- ScPtIn<sub>5</sub> (space group P4/mmm): DFT-r2SCAN energy above hull (E<sub>hull</sub>) 29 meV per atom, cohesive energy of the solid 3.56 eV/atom, D(E<sub>F</sub>) 0.40 per eV per atom, unrenormalized Sommerfeld coefficient γ<sub>0</sub> 6.51 mJ/(mol K²), ρ<sub>calc</sub> 8.64 g/cm3, energy of formation including the spin-orbit interaction -0.453 eV/atom
- AgGa<sub>3</sub> (space group Pmm2): DFT-r2SCAN energy above hull (E<sub>hull</sub>) 79 meV per atom, cohesive energy of the solid 2.77 eV/atom, D(E<sub>F</sub>) 0.28 per eV per atom, unrenormalized Sommerfeld coefficient γ<sub>0</sub> 2.68 mJ/(mol K²), ρ<sub>calc</sub> 7.36 g/cm3
- Cu<sub>2</sub>CdSnSe<sub>2</sub>S<sub>2</sub> (space group Fmm2): DFT-r2SCAN constant-volume heat capacity at 50 K 72.8 J/(mol K), constant-volume heat capacity at 100 K 131.2 J/(mol K), constant-volume heat capacity at 200 K 175.2 J/(mol K), constant-volume heat capacity at 298 K 188.0 J/(mol K), constant-volume heat capacity at 600 K 196.8 J/(mol K), constant-volume heat capacity at 1000 K 198.4 J/(mol K)
- ThCr2Si2-type BaRh<sub>2</sub>As<sub>2</sub>: DFT-r2SCAN equilibrium volume at 300 K 21.68 A^3/atom, density at 300 K 7.55 g/cm3, bulk modulus K<sub>0</sub> in the static approximation 79 GPa, volumetric elastic modulus at 0 K 78 GPa, volumetric elastic modulus at 300 K 74 GPa, C<sub>p</sub>(300 K) 124.0 J/(mol K); vs measured: heat capacity 120 J/(mol K) (tetragonal ThCr2Si2 type, 300 K, heat capacity)
- La<sub>2</sub>ZrPt<sub>3</sub>Si<sub>4</sub> (space group P-4m2): DFT-r2SCAN energy above hull (E<sub>hull</sub>) 62 meV per atom, cohesive energy of the solid 6.05 eV/atom, D(E<sub>F</sub>) 0.37 per eV per atom, unrenormalized Sommerfeld coefficient γ<sub>0</sub> 8.8 mJ/(mol K²), ρ<sub>calc</sub> 9.18 g/cm3, energy of formation including the spin-orbit interaction -1.119 eV/atom
- Ca2Ir2GaAl3 (space group Cm): DFT-r2SCAN energy above hull (E<sub>hull</sub>) 48 meV per atom, cohesive energy of the solid 4.75 eV/atom, D(E<sub>F</sub>) 0.44 per eV per atom, unrenormalized Sommerfeld coefficient γ<sub>0</sub> 8.32 mJ/(mol K²), ρ<sub>calc</sub> 6.41 g/cm3, energy of formation including the spin-orbit interaction -0.733 eV/atom
- Y<sub>4</sub>NiTe<sub>2</sub>Se (space group P2/m): r2SCAN+rVV10 energy above hull (E<sub>hull</sub>) 47 meV per atom, cohesive energy of the solid 5.14 eV/atom, D(E<sub>F</sub>) 0.51 per eV per atom, unrenormalized Sommerfeld coefficient γ<sub>0</sub> 9.60 mJ/(mol K²), ρ<sub>calc</sub> 5.95 g/cm3, energy of formation including the spin-orbit interaction -1.383 eV/atom
- Rh<sub>4</sub>CuGa<sub>3</sub> (space group Pmmm): DFT-r2SCAN energy above hull (E<sub>hull</sub>) 24 meV per atom, cohesive energy of the solid 4.87 eV/atom, D(E<sub>F</sub>) 0.42 per eV per atom, unrenormalized Sommerfeld coefficient γ<sub>0</sub> 8.00 mJ/(mol K²), ρ<sub>calc</sub> 10.69 g/cm3
- TaCo<sub>2</sub>Al (space group Fm-3m), under biaxial strain of -2% in the (110) plane: PBEsol+DMFT γ 19.272 mJ/(mol K²)
- SrCa<sub>3</sub>Rh<sub>8</sub> (space group R3m): DFT-r2SCAN energy above hull (E<sub>hull</sub>) 12 meV per atom, cohesive energy of the solid 4.69 eV/atom, D(E<sub>F</sub>) 0.78 per eV per atom, unrenormalized Sommerfeld coefficient γ<sub>0</sub> 22.1 mJ/(mol K²), ρ<sub>calc</sub> 7.95 g/cm3
- NiRu<sub>3</sub>Al<sub>4</sub> (space group Pmmm): DFT-r2SCAN energy above hull (E<sub>hull</sub>) 6 meV per atom, cohesive energy of the solid 5.50 eV/atom, D(E<sub>F</sub>) 0.49 per eV per atom, unrenormalized Sommerfeld coefficient γ<sub>0</sub> 9.20 mJ/(mol K²), ρ<sub>calc</sub> 7.55 g/cm3
- ScNbCo4 (space group F-43m), +1% biaxial strain in the (110) plane: PBEsol+DMFT γ 25.266 mJ/(mol K²)
- CoPt<sub>2</sub>Sn (space group P4/mmm), same cell size and shape as RhPt<sub>2</sub>Sn: PBEsol+DMFT γ 56.48 mJ/(mol K²)
- Bi3AuSe2 (space group P-3m1): r2SCAN+rVV10 energy above hull (E<sub>hull</sub>) 43 meV per atom, cohesive energy of the solid 3.01 eV/atom, D(E<sub>F</sub>) 0.40 per eV per atom, unrenormalized Sommerfeld coefficient γ<sub>0</sub> 5.70 mJ/(mol K²), ρ<sub>calc</sub> 9.79 g/cm3, energy of formation including the spin-orbit interaction -0.144 eV/atom
- BaFe<sub>2</sub>(SeO<sub>3</sub>)<sub>4</sub> (space group P2/c): r2SCAN+U phonon contribution to the entropy (T = 50 K) 42 J/(mol K), phonon contribution to the entropy (T = 100 K) 129 J/(mol K), phonon contribution to the entropy (T = 200 K) 293 J/(mol K), phonon contribution to the entropy (T = 298 K) 424 J/(mol K), phonon contribution to the entropy (T = 600 K) 707 J/(mol K), phonon contribution to the entropy (T = 1000 K) 937 J/(mol K)
- Al2Se3 (space group Cc): DFT-r2SCAN constant-volume heat capacity at 50 K 36.5 J/(mol K), constant-volume heat capacity at 100 K 68.0 J/(mol K), constant-volume heat capacity at 200 K 100.0 J/(mol K), constant-volume heat capacity at 298 K 112.0 J/(mol K), constant-volume heat capacity at 600 K 121.0 J/(mol K), constant-volume heat capacity at 1000 K 123.5 J/(mol K); vs measured: heat capacity 118 J/(mol K) (monoclinic, 298.15 K)
- ZnFe(PO4)2 (space group P21/m): r2SCAN+U phonon contribution to the entropy (T = 50 K) 12 J/(mol K), phonon contribution to the entropy (T = 100 K) 49 J/(mol K), phonon contribution to the entropy (T = 200 K) 132 J/(mol K), phonon contribution to the entropy (T = 298 K) 205 J/(mol K), phonon contribution to the entropy (T = 600 K) 370 J/(mol K), phonon contribution to the entropy (T = 1000 K) 511 J/(mol K)
- HfZrNiP (space group P2<sub>1</sub>/m): DFT-r2SCAN energy above hull (E<sub>hull</sub>) 0.0 meV per atom, cohesive energy of the solid 6.10 eV/atom, D(E<sub>F</sub>) 0.46 per eV per atom, unrenormalized Sommerfeld coefficient γ<sub>0</sub> 4.36 mJ/(mol K²), ρ<sub>calc</sub> 9.10 g/cm3, energy of formation including the spin-orbit interaction -1.076 eV/atom
- Sc<sub>2</sub>Ru<sub>3</sub>Zn (space group R-3m): DFT-r2SCAN energy above hull (E<sub>hull</sub>) 60 meV per atom, cohesive energy of the solid 5.12 eV/atom, D(E<sub>F</sub>) 0.61 per eV per atom, unrenormalized Sommerfeld coefficient γ<sub>0</sub> 8.70 mJ/(mol K²), ρ<sub>calc</sub> 7.82 g/cm3
- Bi<sub>2</sub>SbTe<sub>3</sub> (space group P-3m1): r2SCAN+rVV10, harmonic, at constant volume harmonic heat capacity C<sub>V</sub> at 298 K (r2SCAN) 147.0 J/(mol K)
- Ba2Mg3Ga2 (space group C2/m): DFT-r2SCAN energy above hull (E<sub>hull</sub>) 45 meV per atom, cohesive energy of the solid 2.41 eV/atom, D(E<sub>F</sub>) 0.46 per eV per atom, unrenormalized Sommerfeld coefficient γ<sub>0</sub> 7.63 mJ/(mol K²), ρ<sub>calc</sub> 3.83 g/cm3
- Sr<sub>3</sub>Y<sub>4</sub>Te<sub>8</sub> (space group C2/m): r2SCAN+rVV10 energy above hull (E<sub>hull</sub>) 61 meV per atom, cohesive energy of the solid 4.64 eV/atom, D(E<sub>F</sub>) 0.30 per eV per atom, unrenormalized Sommerfeld coefficient γ<sub>0</sub> 10.5 mJ/(mol K²), ρ<sub>calc</sub> 5.35 g/cm3, energy of formation including the spin-orbit interaction -1.748 eV/atom
- TiNiIrGa (space group I-4m2): DFT-r2SCAN energy above hull (E<sub>hull</sub>) 0.0 meV per atom, cohesive energy of the solid 5.54 eV/atom, D(E<sub>F</sub>) 0.19 per eV per atom, unrenormalized Sommerfeld coefficient γ<sub>0</sub> 1.84 mJ/(mol K²), ρ<sub>calc</sub> 11.38 g/cm3, energy of formation including the spin-orbit interaction -0.709 eV/atom
- La2AsTe (space group R-3m): r2SCAN+rVV10 energy above hull (E<sub>hull</sub>) 0.0 meV per atom, cohesive energy of the solid 5.41 eV/atom, D(E<sub>F</sub>) 0.44 per eV per atom, unrenormalized Sommerfeld coefficient γ<sub>0</sub> 4.16 mJ/(mol K²), ρ<sub>calc</sub> 6.33 g/cm3, energy of formation including the spin-orbit interaction -1.904 eV/atom